GeC in R3̄m, uniaxially strained by +1% along [11̄00] | GGA-PBEsol | volume 12.4 Å3/atom
cubic BAs | GGA-PBEsol (remark: doubtful) | conduction-band effective mass 0.29 m_e
LiNiN in Pmc2₁ | r²SCAN | total magnetic moment per atom 0.00 Bohr magnetons per atom
CaMg₂Sb₂ in P3̄m1, P = 1 GPa | DFT-LDA | conduction-band effective mass 0.29 m_e
TiCoCu2 in P4mm | MACE-MPA-0 (machine-learned potential) | elastic constant C44 67.71 GPa | Poisson's ratio from the Hill-averaged bulk and shear moduli 0.385
InAl₄P₅ in C2 | r²SCANh | calculated minimum direct energy gap 2.36 eV | crystallographic density Dx 2.93 g/cm3 | energy above the convex hull of competing phases 7 meV atom⁻¹
Ag₄(AsO₄)Cl in I4̄ | r²SCAN+rVV10 | formation energy from the elements -0.72 eV per atom
LiLuW₂O₈ in P2/c | r²SCAN | calculated energy band gap 4.02 eV
zinc-blende InP in F-43m, +2% uniaxial strain along [111], other dimensions held | GFN1-xTB (tight binding) | lowest zone-center optical phonon frequency (negative if imaginary) 318.6 cm⁻¹
K₂Ga₂As₂O₇ in Imm2, gap: G0W0 | the Bethe-Salpeter equation (on r²SCAN's bands) | BSE binding energy of the lowest singlet exciton 1.245 eV | first bright exciton energy above S1 0.000 meV | energy difference ΔE between the first non-dark singlet state and the lowest singlet state 0.000 meV | total oscillator strength of the first bright excitonic transition 0.21 per nm³ | oscillator strength of the first bright exciton along its strongest polarization direction 0.6 per nm³ | ΔEST 839.3 meV
B2 WMo in Pm-3m | GGA-PBEsol | bulk modulus 304 GPa
AgMo3 in P4/mmm | PET-OMAD-S (machine-learned potential) | lowest zone-center optical phonon frequency (negative if imaginary) 144.8 cm⁻¹
YNiSb in F4̄3m, +2.4% isotropic strain within the (001) plane | GGA-PBE | volume 22.4 Å3/atom; vs measured: unstrained YNiSb (F-43m): volume = 20.96 Å³/atom (diffraction)
gray tin (Sn), +1.5% isotropic strain within the (001) plane | GFN1-xTB (tight binding) | lowest zone-center optical phonon frequency (negative if imaginary) 207.2 cm⁻¹
Rb₂AgInF₆ in I4/m | HSE | calculated minimum direct energy gap 4.08 eV | crystallographic density Dx 4.65 g/cm3 | energy above the convex hull of competing phases -20 meV atom⁻¹
HgZnTe2 in P-4m2, on the lattice of CdZnTe2 | GGA-PBE | lowest zone-center optical phonon frequency (negative if imaginary) 29.01 cm⁻¹